Crystal	Symmetry	Case	Functional	Remark	Result	experimental value
hexagonal Li2Ba2SbBi	P-6m2	Mg substituting for Li (next to 3 Bi), 1 out of 8	PBEsol+U	-	calculated widest gap near the Fermi level 0.395 eV; calculated gap between filled and empty levels 0.000 eV	-
chalcopyrite cadmium tin phosphide	I-42d	W substituting for Sn, 1 out of 8	HSE	-	calculated widest gap near the Fermi level 0.650 eV; calculated gap between filled and empty levels 0.650 eV; net spin moment of the cell 2 μB; largest spin moment on one atom 1.082 μB	undoped CdSnP2 (chalcopyrite, I-42d): band gap 1.17 eV
tetragonal Ga4Al2P3As3	P-4m2	In substituting for Ga (site 1 of 2), 1 out of 16	PBEsol0+SOC	-	calculated widest gap near the Fermi level 2.326 eV; calculated gap between filled and empty levels 2.326 eV	-
zinc-blende gallium nitride	-	Te substituting for Ga, 1 out of 16	GGA-PBEsol	doubtful: the moment doesn't fit the electron count, so bands are partly filled on this k-mesh	calculated widest gap near the Fermi level 0.907 eV; calculated gap between filled and empty levels 0.000 eV	undoped GaN (zincblende, F-43m): band gap 3.3 eV (0 K)
CdZn3O4	Pmm2	-	HLE17	-	calculated widest gap near the Fermi level 1.719 eV; calculated gap between filled and empty levels 1.719 eV	CdZn3O4 (alloy, P63mc): band gap 2.46 eV (film, near-band-edge luminescence)
AlSb	F-43m	Na substituting for Al, 1 in 16	r²SCAN	doubtful: the moment doesn't fit the electron count, so bands are partly filled on this k-mesh	calculated widest gap near the Fermi level 1.301 eV; calculated gap between filled and empty levels 0.000 eV	undoped AlSb (F-43m): band gap 1.6 eV
triclinic MgCd3S3Se	P1	Bi substituting for Cd (next to 3 S and 1 Se), 1 out of 12	B3PW91	-	calculated widest gap near the Fermi level 1.455 eV; calculated gap between filled and empty levels 1.194 eV; net spin moment of the cell 1 μB; largest spin moment on one atom 0.358 μB	-
orthorhombic Sc4In3AlN8	Pmm2	neutral Al-on-Sc antisite (site 1 of 3), simulation box of 32 atoms	SCAN0	-	calculated widest gap near the Fermi level 2.689 eV; calculated gap between filled and empty levels 2.689 eV	-
rhombohedral ZnGeN2 (zinc germanium nitride)	R3m	-	PBE0	-	calculated widest gap near the Fermi level 1.244 eV; calculated gap between filled and empty levels 1.244 eV	ZnGeN2 (Pna21): band gap 3.2 eV (powder, diffuse reflectance at room temperature)
orthorhombic YLuS3	Cmcm	neutral He interstitial, simulation box of 30 atoms	SOGGA	-	calculated widest gap near the Fermi level 0.641 eV; calculated gap between filled and empty levels 0.641 eV	-
monoclinic In5NP4	Cm	neutral In self-interstitial, simulation box of 30 atoms	HSE	-	calculated widest gap near the Fermi level 0.871 eV; calculated gap between filled and empty levels 0.000 eV	-
rhombohedral Ge2SeTe	R3m	Bi substituting for Te, 1 out of 7	rMGGAC	-	calculated widest gap near the Fermi level 0.526 eV; calculated gap between filled and empty levels 0.000 eV	-
cubic Ga15CoN16	Im-3m	-	B3PW91	-	calculated widest gap near the Fermi level 2.258 eV; calculated gap between filled and empty levels 2.258 eV	-
Ga2Se2Te	I41md	Bi substituting for Ga, 1 in 16	HSE	-	calculated widest gap near the Fermi level 2.016 eV; calculated gap between filled and empty levels 2.016 eV	-
monoclinic Hg2ZnS3	C2	Au substituting for Hg, 1 out of 8	GGA-PBEsol	-	calculated widest gap near the Fermi level 0.769 eV; calculated gap between filled and empty levels 0.000 eV	-
Ga2Te5	I4/m	Mo substituting for Ga, 1 in 8	DFT-LDA	-	calculated widest gap near the Fermi level 0.426 eV; calculated gap between filled and empty levels 0.000 eV	Ga2Te5 (I4/m): smallest direct gap 1.36 eV (film, optical absorption corrected for scattering)
rhombohedral CdO (cadmium oxide)	R3m	F substituting for O (site 1 of 3), 1 out of 12	HSE	-	calculated widest gap near the Fermi level 0.773 eV; calculated gap between filled and empty levels 0.000 eV	undoped CdO (Fm-3m): optical gap 2.5 eV
3R-copper indium oxide	-	Hf substituting for In, 1 out of 7	HSE	-	calculated widest gap near the Fermi level 1.524 eV; calculated gap between filled and empty levels 0.000 eV	-
trigonal TiSi3C4	P3m1	P substituting for C (site 4 of 8), x_P = 12.5%	PBE0-1/3	doubtful: the moment doesn't fit the electron count, so bands are partly filled on this k-mesh	calculated widest gap near the Fermi level 0.977 eV; calculated gap between filled and empty levels 0.000 eV; net spin moment of the cell 0.519 μB; largest spin moment on one atom 0.132 μB	-
SiC (silicon carbide)	-	P substituting for Si in a sheet, x_P = 2.78%	WC	-	calculated widest gap near the Fermi level 1.846 eV; calculated gap between filled and empty levels 0.285 eV	-
monoclinic Ge4SSe3	Pm	I substituting for S (site 1 of 2), 1 out of 4	r2SCAN+rVV10	-	calculated widest gap near the Fermi level 0.846 eV; calculated gap between filled and empty levels 0.000 eV	GeS0.25Se0.75 (alloy, Pnma): band gap 1.27 eV (nanostructure, diffuse reflectance)
orthorhombic UMnO4	Imma	neutral Mn monovacancy, simulation box of 24 atoms	HSE	-	calculated widest gap near the Fermi level 0.919 eV; calculated gap between filled and empty levels 0.000 eV; net spin moment of the cell 13 μB; largest spin moment on one atom 4.061 μB	-
Cs8Tl4Rh4BrCl23	P4mm	-	HSE	-	calculated widest gap near the Fermi level 2.873 eV; calculated gap between filled and empty levels 2.873 eV	-
monoclinic Cd4SSe3	Pm	neutral Se monovacancy (site 6 of 6), simulation box of 32 atoms	r²SCAN	-	calculated widest gap near the Fermi level 1.535 eV; calculated gap between filled and empty levels 1.535 eV	-